{"formula": "cubic Cs4SiTe4", "sg": "P-43m", "lab value": "Cs4SiTe4 (P-43n): volume = 47.64 Å³/atom (293 K, diffraction)", "xc": "r²SCAN+rVV10", "average volume per atom [Å3/atom]": 46}
{"formula": "sulvanite-type Cu3VSe4", "case": "native Cu interstitial (Cu(i))", "xc": "HSE06 hybrid DFT", "ε(0/+1) − Ev [eV]": 0.81, "Ec − ε(0/+1) [eV]": 0.92, "ε(-1/0) − Ev [eV]": 1.05, "Ec − ε(-1/0) [eV]": 0.68}
{"formula": "orthorhombic C2Cl4N3P", "sg": "Cmcm", "xc": "r²SCAN+D3(BJ)", "remark": "doubtful", "electron band mass [m_0]": 4.38}
{"formula": "orthorhombic CaSc2S4", "sg": "Pnma", "case": "S vacancy (V(S)), 4c position, (x, y, z) = (0.47, 0.25, 0.28)", "xc": "DD-RSH-CAM", "remark": "further charges may be stable", "ε(+1/+2) − Ev [eV]": 2.57, "Ec − ε(+1/+2) [eV]": 0.10}
{"formula": "CuAu-ordered In0.5Ga0.5Sb", "case": "Mg replacing In (Mg(In))", "xc": "a hydrogen-like model (on r²SCAN+rVV10's band mass)", "remark": "a hydrogen-like estimate", "acceptor charge transition level referenced to the VBM [eV]": 0.02, "deepest defect transition level, from the nearer of the VBM and CBM [eV]": 0.02}
{"formula": "rhombohedral Ta6Zr6PdPt3", "sg": "R3", "xc": "OFR2", "computed E_gap [eV]": 0.0}
{"formula": "hexagonal ZnMoN2", "sg": "P63mc", "case": "electron carriers", "xc": "HSE06+SOC", "absolute Seebeck coefficient S(T = 300 K) at doping level N = 1e+18 cm⁻³ [μV K⁻¹]": -532, "absolute Seebeck coefficient S(T = 300 K) at doping level N = 1e+19 cm⁻³ [μV K⁻¹]": -337, "absolute Seebeck coefficient S(T = 300 K) at doping level N = 1e+20 cm⁻³ [μV K⁻¹]": -160, "absolute Seebeck coefficient S(T = 300 K) at doping level N = 1e+21 cm⁻³ [μV K⁻¹]": -48}
{"formula": "Nb2W4Si5", "sg": "Ibam", "xc": "r2SCAN meta-GGA", "heat of formation [eV per atom]": -0.3}
{"formula": "Sr2YAg5S6", "sg": "C2/m", "case": "S vacancy, site 4i at 0.16 0 0.11, in the growth that favours it most", "xc": "r²SCAN with HSE06 band edges", "defect formation energy at the valence band maximum (q = +2) [eV]": 0.44, "defect formation energy at the valence band maximum (q = +1) [eV]": 1.14, "defect formation energy at the valence band maximum (q = 0) [eV]": 1.50, "defect formation energy at the valence band maximum (q = -1) [eV]": 3.78, "defect formation energy at the valence band maximum (q = -2) [eV]": 6.20}
{"formula": "monoclinic VNi2Rh6", "sg": "C2/m", "xc": "r2SCAN meta-GGA", "N_3d(EF) of V in states/(eV·V atom)": 0.72, "N_3d(EF) of Ni in states/(eV·Ni atom)": 1.19, "N_4d(EF) of Rh in states/(eV·Rh atom)": 1.07}
{"formula": "Cd4TeSe2S", "sg": "I-42m", "xc": "r²SCAN+rVV10", "crystallographic density Dx [g/cm3]": 5.51, "decomposition energy (negative if stable) [meV per atom]": 11, "E_coh [eV per atom]": 2.72}
{"formula": "Ca2Co12As7", "sg": "P-6", "xc": "r2SCAN meta-GGA", "heat of formation [eV per atom]": -0.3}
{"formula": "monoclinic Zr5Te", "sg": "C2/m", "xc": "r2SCAN meta-GGA", "Zr 4d orbital occupancy per atom": 3.2, "occupied Zr 4d band centre relative to EF [eV]": -1.27, "Te 5s orbital occupancy per atom": 1.6, "occupied Te 5s band centre relative to EF [eV]": -12.91, "Te 5p orbital occupancy per atom": 4.3, "occupied Te 5p band centre relative to EF [eV]": -4.84}
{"formula": "Hf4GaSi", "sg": "P4/mcc", "xc": "Eliashberg theory (on r²SCAN's linear response, with PBEsol's spin-orbit correction)", "Sommerfeld constant from r2SCAN with any spin-orbit coupling correction included [mJ/(mol K²)]": 10.78, "r2SCAN superconducting critical temperature from the anisotropic Eliashberg equations with any spin–orbit coupling (SOC) correction applied [K]": 0.0, "λep (r2SCAN, with any SOC correction)": 0.31, "isotropic Eliashberg Tc (r2SCAN, SOC-corrected where applicable) [K]": 0.0, "twice the first moment of the Eliashberg function α²F(ω) [meV²]": 101, "Allen-Dynes logarithmic average frequency ωln (r2SCAN, any SOC correction included) [meV]": 15.0}
{"formula": "orthorhombic BiAl2SbO8", "sg": "Cmmm", "case": "at 600 kelvin", "xc": "r2SCAN meta-GGA", "lattice thermal conductivity along the a axis [W m⁻¹ K⁻¹]": 12, "b-direction phonon thermal conductivity kph [W m⁻¹ K⁻¹]": 8.5, "phonon thermal conductivity parallel to c [W m⁻¹ K⁻¹]": 12}
{"formula": "monoclinic Ga2AlTaSb2O12", "sg": "P2/c", "xc": "HSE06 hybrid DFT", "bandgap calculated with spin–orbit coupling (SOC) [eV]": 3.81}
{"formula": "Nb3MoB8", "sg": "P6/mmm", "xc": "r2SCAN meta-GGA", "remark": "the magnetic order is undecided", "net spin moment [μB per atom]": 0.0}
{"formula": "orthorhombic BaSrAuIn", "sg": "Amm2", "xc": "r2SCAN meta-GGA", "ħω_p (intraband, unscreened) [eV]": 3.34, "lowest of the three principal unscreened plasma energies [eV]": 2.14, "energy of the lowest plasmon mode [eV]": 8.33, "plasmonic FOM (−Re ε/Im ε) at 633 nm": 0.59, "solar absorptivity of the opaque material [%]": 44, "T_lum (film thickness 10 nm) [%]": 49}
{"formula": "tetragonal AlAsS4", "sg": "P-42c", "xc": "r²SCAN+rVV10", "E_above_hull [meV per atom]": 87, "E_coh [eV per atom]": 3.69, "crystallographic density Dx [g/cm3]": 2.54}
{"formula": "alpha-BaCu2Se2", "case": "H interstitial (H(i))", "xc": "DD-RSH-CAM", "ε(0/+1) − Ev [eV]": 0.55, "Ec − ε(0/+1) [eV]": 1.55, "ε(-1/0) − Ev [eV]": 1.10, "Ec − ε(-1/0) [eV]": 1.00}
{"formula": "orthorhombic LaPS", "sg": "Pnma", "case": "La vacancy (V(La)), 4c position, (x, y, z) = (0.48, 0.25, 0.85)", "xc": "r²SCAN with HSE06 band edges", "remark": "further charges may be stable", "ε(-2/-1) − Ev [eV]": 0.72, "Ec − ε(-2/-1) [eV]": 0.01}
{"formula": "zincblende InP", "case": "C–Mg complex (C(P)–Mg(In))", "xc": "HSE06 hybrid DFT", "net spin magnetic moment ms at defect charge -1 [Bohr magnetons]": 1, "net spin magnetic moment ms at defect charge -2 [Bohr magnetons]": 0}
{"formula": "substitutional C on the Si site at the TiSi(001)/Si(111) interface", "case": "at a coverage of 1.95 × 10¹⁴ atoms cm⁻²", "xc": "r2SCAN meta-GGA", "remark": "another sort of site lies lower; the contact is strongly strained; a lone dopant may differ; an idealized interface; this method failed its lab check", "site energy w.r.t. the main interface site (substitutional, bulk-like Si) [eV]": 1.07, "energy change on moving the solute from the main interface site to a substitutional site in the 6th Si atomic layer [eV]": 1.03, "relative energy (Si site in the 3rd Si atomic layer vs. main interface site) [eV]": 0.94, "ΔE vs. main interface site (Si site, atomic layer 1 of Si) [eV]": 1.31, "energy of an interstitial at the interface relative to the main interface site [eV]": 0.05, "energy difference ΔE for Si-site substitution in the first TiSi atomic layer, measured from the main interface site [eV]": 0.00}
{"formula": "tetragonal Hf2MnCo (001)", "sg": "P4/mmm", "case": "Hf-terminated, with Mn beneath", "xc": "r2SCAN meta-GGA", "vacuum work function [eV]": 3.6}
{"formula": "Nb4SiC2", "sg": "Cmcm", "xc": "r2SCAN meta-GGA", "intraband plasma frequency [eV]": 2.88, "root mean square (RMS) electron velocity on the Fermi surface [×10⁵ m/s]": 3.48, "resistivity–mean free path product (ρλ) [×10⁻¹⁶ Ω m²]": 22.3, "lowest plasma frequency ωp [eV]": 2.69, "maximum Drude plasma frequency [eV]": 3.08, "resistivity scaling figure of merit ρλ for the best axis [×10⁻¹⁶ Ω m²]": 20.0}
{"formula": "tetragonal Nb5VIn2", "sg": "I4/mmm", "xc": "HSE06 hybrid DFT", "lowest q = 0 optical phonon frequency ν_opt (minus sign if imaginary) [cm-1]": 86.45}
{"formula": "cubic PdSbAs", "sg": "P213", "xc": "r²SCAN+rVV10, harmonic", "RMS displacement of Sb along one axis at 298 K (r2SCAN+rVV10) [Å]": 0.0755}
{"formula": "SbO2F", "sg": "Cc", "case": "at 300 K", "xc": "r2SCAN meta-GGA", "lattice thermal conductivity along the a axis [W m⁻¹ K⁻¹]": 14, "b-direction phonon thermal conductivity kph [W m⁻¹ K⁻¹]": 9.7, "phonon thermal conductivity parallel to c [W m⁻¹ K⁻¹]": 12}
{"formula": "Nowotny phase Nb5Si3N", "xc": "r2SCAN meta-GGA", "intraband plasma frequency [eV]": 3.40, "root mean square (RMS) electron velocity on the Fermi surface [×10⁵ m/s]": 4.33, "resistivity–mean free path product (ρλ) [×10⁻¹⁶ Ω m²]": 19.3, "lowest plasma frequency ωp [eV]": 3.04, "maximum Drude plasma frequency [eV]": 4.03, "resistivity scaling figure of merit ρλ for the best axis [×10⁻¹⁶ Ω m²]": 13.1}
{"formula": "orthorhombic TaVGa", "sg": "Imma", "case": "(100)-plane biaxial strain: -1%", "xc": "PBEsol+DMFT", "largest screened d-shell local moment in the paramagnetic phase [Bohr magnetons]": 0.224, "largest instantaneous d-shell moment m_inst [Bohr magnetons]": 1.865, "quasi-particle mass in units of the bare band mass": 1.170}
{"formula": "hexagonal AuZn2Al6", "sg": "P-62m", "case": "in the unit cell of NiZn2Al6", "xc": "HSE06 hybrid DFT", "electronic DOS in a window of about ±0.2 eV centered on the Fermi energy [states/eV per atom]": 0.225}
{"formula": "orthorhombic Ba4CuAu3", "sg": "Pmm2", "xc": "r2SCAN meta-GGA", "hyperbolic window width [eV]": 0.00, "avg. Im ε_inter for λ from 800 to 2500 nm": 20}